Computed values

## TiRb2Cl4Br2 (I4/mmm), (001) biaxial strain, ε = +0.8%
DFT-PBEsol results
calculated minimum direct band gap: 1.749 eV

## MgHfRhIn (P4mm)
DFT-r2SCAN results
zz component of the Mg electric-field-gradient tensor in its principal axis system: 0.45 ×10²¹ V/m²
Mg quadrupolar asymmetry parameter η_Q: 0.00
abs(C_Q) for Mg: 2.19 MHz
highest nuclear quadrupole resonance frequency of magnesium: 0.656 MHz
zz component of the Hf electric-field-gradient tensor in its principal axis system: 10.3 ×10²¹ V/m²
Hf quadrupolar asymmetry parameter η_Q: 0.00

## V3Al (Pm-3n), Li substituting for Al, 1 in 8
PBEsol+DMFT results
largest long-lived d-shell local moment in the paramagnetic state: 0.527 Bohr magnetons
maximum equal-time d-shell moment: 1.978 Bohr magnetons

## Zn5Pt2Ba5 (C2/m)
DFT-r2SCAN results
atomic volume: 31.2 Å3/atom

## Al3PAs2 (I-4m2)
PET-OMat-S+D3(BJ) (machine-learned potential) results
minimum optical phonon frequency ω_min at the Γ point (imaginary modes negative): 84.28 cm-1
mean κ_lat (T = 300 K): 47.22 W/mK
phonon thermal conductivity κ_ph in the plane normal to c at 300 K: 52.17 W/mK
average κ_L at 300 K (isotopically pure): 47.22 W/mK

## TlUAs2O8 (P-3m1)
r2SCAN+U results
saturation magnetization: 0.053 T

## AlGaCo2Fe2Mn2 (P-4m2)
DFT-r2SCAN results
Mn 3d projected DOS at the Fermi level (states/eV per Mn atom): 0.50
Fe 3d projected DOS at the Fermi level (states/eV per Fe atom): 1.31
Co 3d projected DOS at the Fermi level (states/eV per Co atom): 0.20
Ga 4s projected DOS at the Fermi level (states/eV per Ga atom): 0.021
Ga 4p projected DOS at the Fermi level (states/eV per Ga atom): 0.18
Al 3p projected DOS at the Fermi level (states/eV per Al atom): 0.15

## lithium hydrazinium fluoroberyllate (LiBeN2H5F4) (Pna21)
DFT-r2SCAN results
electron polaron coupling constant α: 5.66
average LO phonon energy: 57 meV

## SnZrCrO6 (P42nm), 600 K
r2SCAN+U results
50% thermal conductivity accumulation frequency at 100 nm grain size: 94 cm-1
90% thermal conductivity accumulation frequency at 100 nm grain size: 248 cm-1

## MoWV8 (P4/m), 1 + 1 superlattice
MS2 results
electronic density of states near the Fermi level (within about 0.4 eV): 1.365 states/eV per atom

## La3Al2 (Imm2)
DFT-r2SCAN results
incompressibility: 47 GPa

## coesite (silica) (C2/c), (010) biaxial strain, ε = -0.5%
non-SCC DFTB (tight binding) results
energy relative to the unstrained structure: 0.421 meV/atom
average in-plane stress (σ_xx + σ_yy)/2 (tensile > 0): -1.192 GPa

## Ti3AlS6 (P-1)
DFT-r2SCAN results
enthalpy of formation: -1.48 eV atom⁻¹

## K4VC6N6 (P21/c)
DFT-r2SCAN results
energy above hull (E_hull): 122 meV/atom
E_coh: 5.24 eV atom⁻¹
theoretical density: 1.84 g/cm³

## olivine ZnTm2S4
revTPSS results
a: 13.324 Å
cell length b: 7.759 Å
lattice parameter c: 6.261 Å
expt.: a = 13.308, b = 7.769, c = 6.285 Å (diffraction, on the paper's own axes)

## BiOCl (001) covered by cubic TaN (100)
r2SCAN+rVV10 with HSE06 band edges results
remark: this method failed a lab check: a barrier's change between two metals on one substrate
electron injection barrier: -0.500 eV
hole injection barrier: 3.86 eV

## CaGaTaO5 (C2/c)
DFT-PBEsol results
enthalpy of formation: -2.74 eV atom⁻¹

## SrK2P4O12 (I-4), self-trapped hole polaron
DFT-r2SCAN results
energy gain upon self-trapping: 1.27 eV
trap level above the valence band edge: 2.93 eV
lattice distortion energy: 1.66 eV

## D03 GaFe3
DFT-r2SCAN results
atomic volume: 12.2 Å3/atom
expt.: GaFe3 (Pm-3m): volume = 12.45 Å³/atom (diffraction)

## CuRb2P (Cmcm)
DFT-r2SCAN results
atomic volume: 29.2 Å3/atom

## strontium sulfate (SrSO4) (P6422)
DFT-r2SCAN results
Bader volume averaged over Sr sites: 17.1 Å³
Bader volume averaged over S sites: 3.5 Å³
Bader volume averaged over O sites: 16.7 Å³

## Ba3Sb2 (I-42d), 121Sb Mössbauer spectrum
r2SCAN+rVV10 results
average isomer shift relative to InSb: 1.11 mm/s

## ordered Mg0.5Cd0.5Te (Pmn21)
PET-OMat-S (machine-learned potential) results
enthalpy of formation: -0.67 eV atom⁻¹

## CsSbF6 (R-3)
DFT-r2SCAN results
mean Cs on-site force constant: 30 N/m
mean Sb on-site force constant: 825 N/m
mean F on-site force constant: 155 N/m